Simulation summary

Compound, Space group, Case, Functional, Remark, Calculated Eg [eV], experimental value
Co₂PdFe₄, I4mm, (110) in-plane biaxial strain of -0.8%, HSE06 hybrid DFT, -, 0.00, -
scheelite-type strontium molybdate, -, -, HSE06 hybrid DFT, -, 5.23, -
C₄H₁₄Br₂N₂NiO₆, P2₁/c, -, r2SCAN+U+rVV10, -, 4.63, -
half-Heusler HfIrSb, F-43m, -, GW (G₀W₀@r2SCAN), -, 1.51, -
Ra₂SrPo₃(101̄0) surface, P3̄m1, 13.1 Å thick layer, HSE06 hybrid DFT, doubtful: the cell's symmetry or starting geometry may have kept it from a lower structure, 1.13, -
CoSe, Pmmn, -, r2SCAN+rVV10, -, 0.00, -
BaCa3S4, Cmmm, on the lattice of SrCa3S4, r2SCAN meta-GGA, -, 2.46, -
Ir₄Ge₃, Pnma, -, r2SCAN meta-GGA, -, 0.00, -
SrZnTi2N4, P4mm, -, HSE06 hybrid DFT, -, 1.06, -
MgCdS2, Pmmn, -, HSE06 hybrid DFT, -, 2.20, -
Ag₅In₂Sn₂, P1̄, -, r2SCAN meta-GGA, -, 0.00, -
CaTlInBr₃Cl, Cm, -, DFT (PBEsol), -, 2.78, -
9R-barium ruthenate, R3̄m, -, DFT (PBEsol), -, 0.00, -
ZnAlSbS, R3m, on the lattice of ZnAlAsS, DFT-LDA, -, 0.00, -
changchengite (BiIrS), -, -, HSE06 hybrid DFT, -, 1.41, -
AgCuIn₂Se₄, I4̄, -, HSE06 hybrid DFT, -, 0.80, "AgCuIn2Se4 (alloy, I-42d): band gap = 1.09 eV (film, 300 K, optical transmission)"
Cs2KCrF6, Fm-3m, -, HSE06 hybrid DFT, -, 5.95, -
CsYS₂, P6₃/mmc, -, HSE06 hybrid DFT, -, 3.18, -
Na₃O(OH), Ima2, -, r2SCAN meta-GGA, -, 1.86, -
NbAuAl₂, P4/mmm, -, r2SCAN meta-GGA, -, 0.00, -
aluminum selenide (Al₂Se₃), Pnma, -, HSE06 hybrid DFT, -, 3.16, "Al2Se3 (wurtzite, P63mc): band gap = 3.1 eV (298 K)"
Ti5NiN, P21/m, -, r2SCAN meta-GGA, -, 0.00, -
Ba₂AgAuBi₂, P6̄m2, -, HSE06 hybrid DFT, -, 0.00, -
Al₃AuO₆, P1̄, pressurized to 2 GPa, SCAN0, -, 4.63, -